LAK gives Mn$_{2}$RhAuSb$_{2}$ [P$\bar{4}$m2, no. 115] a net spin moment of 1.4 μ_B/atom. As measured, RbSm2CuSe4 (Cmcm) has a volume of 27.01 Å³/atom (diffraction). r2SCAN predicts that RbSm$_{2}$CuSe$_{4}$ [Cmcm, no. 63] has a volume of 27 Å3/atom. r2SCAN gives Ba4Mg3 [R-3m] a N(E$_{F}$) of 1.11 per eV per atom. r²SCAN with HSE06 band edges gives O vacancy in CsCdP3O9 [Pnma] (site 4c at 0.36 0.25 0.57, in the growth that favours it most) (remark: further charges may be stable) a defect formation energy of the +1 charge state for E$_{F}$ at the valence band edge of -0.99 eV and a defect formation energy of the 0 charge state for E$_{F}$ at the valence band edge of 1.07 eV. r²SCAN+rVV10 with HSE06 band edges gives a S vacancy in Cs$_{2}$Ba$_{3}$Cu$_{2}$Sb$_{2}$S$_{10}$ [C2/m, no. 12] (Wyckoff position 8j (0.06, 0.14, 0.74), chemical potential limit giving the lowest defect formation energy) (remark: further charges may be stable; From another starting structure this defect rearranged the whole cell, so a lower form exists, its energies are upper limits, and its levels may be wrong) a formation energy ΔE$_{f}$ with the Fermi level at the center of the bandgap of 0.22 eV. r²SCAN+U predicts that K2NiO3 [Cmcm] has a maximum atomic magnetic moment μ$_{max}$ of 1.86 Bohr magnetons, a net magnetization of 0.00 T and an energy advantage of parallel spin alignment over the best alternative arrangement of -184 meV per magnetic atom. r²SCAN+rVV10 gives a neutral P vacancy in BaMg$_{2}$P$_{2}$ [P$\bar{3}$m1, no. 164] (under phosphorus-rich conditions) an unrelaxed formation energy E$_{f}$ of 4.06 eV. r2SCAN gives wurtzite lanthanum nitride an EFG V$_{zz}$ (La) of 7.32 ×10²¹ V/m², a η of the EFG at La of 0.00, a modulus of the lanthanum nuclear quadrupole coupling e²Qq/h of 36.5 MHz, a highest nuclear quadrupole resonance frequency of lanthanum of 7.81 MHz, an EFG V$_{zz}$ (N) of 0.57 ×10²¹ V/m² and a η of the EFG at N of 0.00. r2SCAN predicts that a Ca atom occupying a Hf lattice site paired with a C atom occupying an O lattice site in monoclinic hafnium oxide (remark: the host may rearrange around C_O–Ca_Hf(+4)) has a (+4/+2) defect level above the top of the valence band of 1.64 eV. r²SCAN+rVV10, against HSE06's band edges predicts that a H interstitial in HgAlSiAs$_{3}$ [C222, no. 21] has a donor transition level below the conduction band minimum of 0.39 eV, an acceptor level position above E$_{v}$ of 0.35 eV, a depth ΔE of the deepest defect level from the closer of E$_{c}$ and E$_{v}$ of 0.35 eV and a defect formation energy of interstitial hydrogen in the +1 charge state for E$_{F}$ at the top of the valence band of 1.15 eV. r²SCAN+rVV10 gives Pb2ThF8 [C2/m] a volume of 15 Å3/atom. r²SCAN+rVV10 gives Rb$_{4}$CaBr$_{6}$ [R$\bar{3}$c, no. 167] a Rb 4p electron count per atom (filled states) of 6.0, a normalized first moment of the occupied Rb 4p projected density of states about the VBM of -8.93 eV, a Br 4p electron count per atom (filled states) of 5.8 and a normalized first moment of the occupied Br 4p projected density of states about the VBM of -0.75 eV. r2SCAN predicts that Cr$_{5}$Te$_{6}$Se$_{2}$ [C2/m, no. 12] has a resistivity × MFP, worst axis of 49.1 ×10⁻¹⁶ Ω m² and a spin polarisation of the current of 41 %. r²SCAN+rVV10 gives Cs$_{3}$Y$_{3}$HfS$_{8}$ [R$\bar{3}$m, no. 166] an energy above hull (E$_{hull}$) of 5 meV/atom, a cohesive energy of 5.23 eV atom⁻¹, a ρ$_{calc}$ of 4.14 g/cm³ and a DFT+SOC formation energy of -2.116 eV atom⁻¹. r²SCAN+rVV10 gives Ba$_{2}$Sn$_{2}$S$_{5}$ [C2/m, no. 12] a N(E$_{F}$) of 0.045 per eV per atom. PBEsol gives Zn$_{2}$Cd$_{3}$SSe$_{4}$ [Imm2, no. 44] a min. optical phonon freq. at Γ (imag. as negative) of 36.92 1/cm. r²SCAN+rVV10 predicts that cubic Ta(100) on an orthorhombic Ag$_{3}$PS$_{4}$(110) substrate has a minimum distance across the interface d$_{min}$ of 2.39 Å and an interfacial dipole energy of -1.09 eV. r²SCAN+rVV10 gives C$_{5}$H$_{8}$N$_{4}$O$_{4}$ [Cc, no. 9] a shortest H–N distance of 1.01 Å, a shortest C–H distance of 1.09 Å and a shortest C–O distance of 1.22 Å. r2SCAN predicts that Ti$_{4}$NbZn [C2/m, no. 12] has a Ti–Ti nearest-neighbor distance of 2.75 Å, a shortest Ti–Zn distance of 2.77 Å and a shortest Ti–Nb distance of 2.82 Å. r²SCAN+rVV10 gives La7CuBr12 [R-3] a heat of formation of -1.8 eV atom⁻¹. r²SCAN+rVV10 predicts that hexagonal Pm(0001) on a trigonal Ta$_{2}$N(0001) substrate has an interface separation energy of 3.29 J m-2, a minimum distance across the interface d$_{min}$ of 2.24 Å and a contact potential difference Φ(Pm) − Φ(Ta$_{2}$N) of -1.39 eV. r²SCAN with spin–orbit coupling gives CB electrons in cubic lithium zinc antimonide (remark: The undoped crystal's own electrons and holes change the coefficient by 10 μV/K or more up to 10¹⁸ per cm³ at 900 K, and the second set's often at heavier doping and lower temperature too. Those values hang on the gap, and on giving electrons and holes the same relaxation time. r2SCAN usually makes a gap too narrow. HSE06 gives these bands a gap of 1.17 eV) a Seebeck coefficient (1e+18 cm⁻³ doping, 300 K) of -552 μV K⁻¹, a Seebeck coefficient (1e+19 cm⁻³ doping, 300 K) of -356 μV K⁻¹, a Seebeck coefficient (1e+20 cm⁻³ doping, 300 K) of -174 μV K⁻¹ and a Seebeck coefficient (1e+21 cm⁻³ doping, 300 K) of -66 μV K⁻¹. HSE06 predicts that Mg2Cd5STe6 [R3m] (+1.2% biaxial strain in the (0001) plane) has a min. optical phonon freq. at Γ (imag. as negative) of 18.10 1/cm. r²SCAN with spin–orbit coupling predicts that LaPdAs [P63/mmc] (remark: The undoped crystal's own electrons and holes change the coefficient by 10 μV/K or more up to 10²⁰ per cm³ at 300 K, up to 10²⁰ at 600 K and up to 10²⁰ at 900 K, and the second set's often at heavier doping and lower temperature too. Those values, of which some even have their sign reversed, hang on the overlap, and on giving electrons and holes the same relaxation time. r2SCAN can close a real gap. HSE06 gives these bands no gap) has a thermopower S (undoped, a direction, 300 K) of -8 μV K⁻¹, a thermopower S (undoped, a direction, 600 K) of 6 μV K⁻¹, a thermopower S (undoped, a direction, 900 K) of 20 μV K⁻¹, a S$_{c}$ (undoped, 300 K) of -9 μV K⁻¹, a S$_{c}$ (undoped, 600 K) of -62 μV K⁻¹ and a S$_{c}$ (undoped, 900 K) of -100 μV K⁻¹. r²SCAN with HSE06 band edges predicts that a Sn vacancy in BiSnSbO$_{6}$ [P$\bar{3}$1c, no. 163] (remark: further charges may be stable) has a luminescence band width at 300 K for capture of an electron by the defect with charge -3 of 0.67 eV. r2SCAN predicts that Nb$_{3}$In [P4/mmm, no. 123] has an imaginary part of the dielectric constant due to interband transitions at 0.5 eV of 47, an imaginary part of the dielectric constant due to interband transitions at 0.75 eV of 37, an imaginary part of the dielectric constant due to interband transitions at 1 eV of 38, an imaginary part of the dielectric constant due to interband transitions at 1.25 eV of 40, an imaginary part of the dielectric constant due to interband transitions at 1.5 eV of 35 and an imaginary part of the dielectric constant due to interband transitions at 2 eV of 31. HSE06 with spin–orbit coupling gives Si$_{7}$C [P$\bar{4}$3m, no. 215] a σ/τ (undoped, 300 K) of 0.026 ×10¹⁸ per Ω m s, a σ/τ (undoped, 600 K) of 0.53 ×10¹⁸ per Ω m s and a σ/τ (undoped, 900 K) of 1.9 ×10¹⁸ per Ω m s. r2SCAN gives Cu$_{2}$ScInO$_{4}$ [P$\bar{3}$m1, no. 164] (T/K = 600) a third- to second-order force ratio F$_{3}$/F$_{2}$ in percent at classical thermal displacements of 28, a four-phonon scattering as a percentage of all scattering of heat-carrying phonons of 18 and a tunnelling contribution as a percentage of thermal conductivity of 3. HSE06 gives KNaHfS$_{3}$ [C2/m, no. 12] a computed band gap of 3.2 eV. PBEsol gives MgZrPd$_{2}$ [P4/mmm, no. 123] a min. optical phonon freq. at Γ (imag. as negative) of 100.8 1/cm. PBEsol predicts that MoPAs [Cmc2$_{1}$, no. 36] ((001)-plane biaxial strain: -0.75%) has a volume of 15 Å3/atom. r²SCAN with HSE06 band edges predicts that P on Ga's site in GaAl2P3 [Cc] has a ZPL (h⁺ capture at q = +1) of 1.18 eV, a Franck-Condon shift d$_{FC}$ for capture of a hole by a center of charge +1 of 0.30 eV, an avg. phonon energy (h⁺ capture at q = +1) of 37 meV, a lower-bound Huang-Rhys factor for capture of a hole by the defect with charge +1 of 8.0, a classical hole capture barrier (q = +1) of 0.65 eV and a free-to-bound emission peak (radiative hole capture, initial q = +1) of 0.88 eV.